Simulation summary

1. MgZn2O3 (P3m1), at 10 GPa: DFT-PBEsol calculated electronic band gap 1.3 eV; vs measured: MgZn2O3 (alloy, P63mc): band gap 3.99 eV (film, optical transmission)